Cm
First ionization energy: 5.99 eV

Selenium
First ionization energy: 9.75 eV

Platinum
First ionization energy: 8.96 eV

Manganese
First ionization energy: 7.43 eV